Computed values

We ran DFT (r2SCAN) on lead tantalum oxide (PbTa2O6) [#12] and found that its formation energy per atom is -2.72 eV atom⁻¹.
We ran r2SCAN with HSE06 band edges on a native Sc interstitial (Sc_i) in cryolite-type Na3ScF6 (in the growth that favours it most) and found that its formation energy E_f of the defect with charge -1 for a Fermi level at the top of the valence band is 12.94 eV.
We ran DFT (r2SCAN) on barium magnesium germanide (BaMg3Ge2) [#12] and found that its modulus of rigidity (G) is 32.6 GPa, its Young's modulus (Y) is 78.8 GPa, its ν is 0.21, its density ρ is 4.01 g/cm³, its bulk modulus B is 44.7 GPa and its AU is 0.22.
In experiments on unstrained AgGaS2 (I-42d), the band gap is 2.73 eV. We ran hybrid DFT (HSE06) on chalcopyrite AgGaS2 (+1.6% biaxial strain in the (110) plane) and found that its theoretical band gap Eg is 2.21 eV.
We ran r2SCAN+rVV10 on C18H21N [#2] and found that its electron effective mass m* is 14.00 m_0.
When TaRhAuMn [I-4m2] is calculated with MACE-MPA-0 (machine-learned potential), the G_Hill is 62.62 GPa, the aggregate Young's modulus Y (VRH) is 168.2 GPa, the highest Gamma-point phonon wavenumber of the calculated cell is 194.6 cm⁻¹ and the Poisson's ratio (Hill) is 0.343.
When zinc indium oxide (Zn2In2O5) [#160] is calculated with DFT (r2SCAN), the cell volume per atom is 12.9 Å^3/atom.
We ran DFT (r2SCAN) on NaSr3SbO6 [R-3c] (at 600 K) and found that its force from third-order IFCs as % of that from second-order IFCs at classical thermal displacements is 23, its four-phonon share of heat-carrying phonon scattering in per cent is 11 and its off-diagonal contribution to lattice thermal conductivity in percent is 19.
When barium titanium niobium oxide (Ba4TiNb3O12) [#229] is calculated with r2SCAN+U, the spectral position of the reflectivity minimum is 600 nm and the dip reflectance is 0.0 %.
We ran DFT (r2SCAN) on intermetallic Ba3Pd4In4 [#71] and found that its closest Pd–In contact distance is 2.81 Å and its closest Ba–Pd contact distance is 3.19 Å.
When As3N5 [#15] (at 20 GPa) is calculated with SCAN, the theoretical Eg^dir is 1.628 eV.
When barium indium zirconium selenide (Ba2InZrSe5) [#36] is calculated with r2SCAN+rVV10, the second-order elastic constant C11 is 73.3 GPa, the second-order elastic constant C12 is 25.3 GPa, the second-order elastic constant C13 is 37.9 GPa, the second-order elastic constant C22 is 58.7 GPa, the second-order elastic constant C23 is 27.7 GPa and the second-order elastic constant C33 is 67.3 GPa.